Computed values

Within PBEsol, YGa2 [P6/mmm] (+1.2% biaxial strain in the (0001) plane) is found to have a lowest optical-branch frequency at the BZ center (negative for an imaginary mode) of 35.62 cm-1.
Within PBEsol, D022 tantalum trialuminide is found to have a lowest optical-branch frequency at the BZ center (negative for an imaginary mode) of 162.7 cm-1.
half-Heusler LiCdAs [F-43m, cubic] was studied in r2SCAN+rVV10, where its volumetric mass density equals 5.29 g/cm³, its E_compound − E_competing phases equals -74 meV/atom and its cohesive energy Ec equals 2.58 eV per atom.
Within r2SCAN, hcp lithium metal [P6_3/mmc, hexagonal] (+1.5% uniaxial strain along [0001]) is found to have a V/N of 21 Å³/atom. Experiment gives unstrained Li (P63/mmc) a volume of 21.34 Å³/atom (78 K, diffraction).
zinc-blende aluminum antimonide was studied in PBEsol, where its Hill shear modulus equals 28.76 GPa, its Hill-averaged Young's modulus equals 73.25 GPa, its c11 equals 80.46 GPa, its c12 equals 40.57 GPa, its c44 equals 36.76 GPa and its maximum zone-centre phonon frequency ω_max of the modelled cell equals 335.8 cm-1. Experimentally, it has a shear modulus of 33 GPa (polycrystal, 298 K), a Young's modulus of 79.4 GPa (zincblende, isotropic polycrystal average), a C11 of 87.7 GPa, a C12 of 44.3 GPa (300 K) and a C44 of 40.76 GPa (single crystal, 298 K).
Within r2SCAN, WC-type zirconium monotelluride (-2.4% uniaxial strain along [0001]) is found to have a lattice parameter a of 3.844 Å, a cell parameter along the c axis of 3.776 Å, a volumetric mass density of 7.522 g/cm³, a ⟨dNN⟩ of 2.913 Å, a minimum distance from Te to its nearest neighbors of 2.913 Å and a maximum distance from Te to its first-shell neighbors of 2.913 Å. As measured, unstrained ZrTe (P-6m2) has a = 3.764, c = 3.86 Å (295 K, powder X-ray diffraction).
In4 P1 Sb3 [P-43m, cubic] was studied in PET-OMAD-S (machine-learned potential), where its V/N equals 32 Å³/atom.
The (11-20) surface of Fe1 Ni1 [R-3m, rhombohedral] (6.3 Å film) was studied in PBE, where its vacuum work function equals 4.2 eV.
KSbBr4 [Pnna] was studied in HSE06, where its calculated band gap equals 3.6 eV.
Mg1 N7 Si4 Y1 [P6_3, hexagonal] was studied in PBEsol, where its volumetric mass density equals 3.70 g/cm³.
Al1 Br1 Se1 [Pca2_1, orthorhombic] was studied in HSE06, where its calculated lowest direct bandgap equals 4.51 eV.
Bi1 Na1 O6 Zr2 [R3, rhombohedral] (-2% biaxial strain in the (10-10) plane) was studied in r2SCAN, where its calculated band gap equals 3.5 eV.